Calculated properties

Crystal; Symmetry; System; Theory; Remark; Maximum zone-center phonon frequency (no LO-TO splitting) [1/cm]; measured
layered perovskite Sr₂TiO₄; -; -; B3LYP; without LO-TO splitting; 559; highest zone-centre phonon 578 cm⁻¹ (powder, Raman)
Co2Cu5; C2/m; -; PBEsol; without LO-TO splitting; 274; -
stannite CuZn₂GaSe₄; I4̄2m; -; r²SCAN; without LO-TO splitting; 242; -
monoclinic Sm₃Si₂O₆Cl₅; C2/m; -; r²SCAN; "has imaginary modes; without LO-TO splitting"; 1119; -
tetragonal Sc₄In₂BN₇; I4mm; -; MACE-MPA-0 (machine-learned potential); without LO-TO splitting; 1082; -
W4Mo; Fmmm; +0.8% uniaxial strain along [010]; EAM (force field); without LO-TO splitting; 254; -
orthorhombic Pd₆AuAl₂; Fmmm; -; PBEsol; without LO-TO splitting; 284; -
rhombohedral Ag₂HfSO₆; R3; -; SevenNet-l3i5 (machine-learned potential); without LO-TO splitting; 720; -
CuYTe2; I-42d; -; r²SCAN; without LO-TO splitting; 181; -
orthorhombic Ti₂VC₃; Immm; -; HISS; without LO-TO splitting; 744; -
tetragonal Cu₂MgSnSe₄; I4̄2m; -; r²SCAN; without LO-TO splitting; 296; -
tetragonal ZrTi₂Ru₃; P4/mmm; -; PET-MAD-S 1.6 (machine-learned potential); without LO-TO splitting; 316; -
Al4B6O15; R3; -; r²SCAN; without LO-TO splitting; 1421; -
cubic RuPb; Pm3̄m; with the lattice vectors of RuSn; LDA; without LO-TO splitting; 181; -
orthorhombic Pb₃Ge₅; Amm2; -; HSE06; without LO-TO splitting; 237; -
tetragonal HfNbO₄; I4₁md; -; r²SCAN; without LO-TO splitting; 790; -
triclinic H₂AlBr₅; P1; -; rVV10; without LO-TO splitting; 2253; -
tetragonal Zr₃GeO₈; I4̄2m; -; r²SCAN; without LO-TO splitting; 763; -
rock salt CdSe; -; at a pressure of 1 GPa; PBEsol; without LO-TO splitting; 106; CdSe (wurtzite, P63mc) at ambient pressure: zone-centre TO phonon 172 cm⁻¹ (single crystal, E1)
RbAlTe2; C2/c; -; r2SCAN+D3(BJ); without LO-TO splitting; 361; -
rhombohedral Cd₄ZnSe₂Te₃; R3m; -; PBEsol; without LO-TO splitting; 215; -
orthorhombic Ba₄SiGeO₈; Pmn2₁; at a pressure of 4 GPa; HSE06; without LO-TO splitting; 939; -
monoclinic Ag₄AlF₇; C2/m; -; r²SCAN; "has imaginary modes; without LO-TO splitting"; 647; -
orthorhombic Zr₂NbVN₄; Pmm2; -; PBEsol; without LO-TO splitting; 704; -
monoclinic SrCa₃Ti₄O₁₂; Pm; -; r²SCAN; without LO-TO splitting; 819; -
rhombohedral CsRb₂LaCl₆; R3; -; r2SCAN+rVV10; "has imaginary modes; without LO-TO splitting"; 246; -
rhombohedral NiCoO₂; R3̄m; +1.2% (0001) biaxial strain; r²SCAN; without LO-TO splitting; 750; -
C4H5N3Se5; P-1; -; rVV10; without LO-TO splitting; 3354; -
cubic MoSi; Pm3̄m; -; r²SCAN; without LO-TO splitting; 285; -
rhombohedral MgNiCo₃O₈; R3̄m; -; r2SCAN+U; "has imaginary modes; without LO-TO splitting"; 636; -
tetragonal Ta₂NbMo₃; P4/mmm; -; PET-OMat-S (machine-learned potential); without LO-TO splitting; 243; -
hexagonal SrZnGa; P6₃/mmc; -; HSEsol; "doubtful: it relaxed to a cell whose proportions differ from the given one's by over 8%; without LO-TO splitting"; 173; -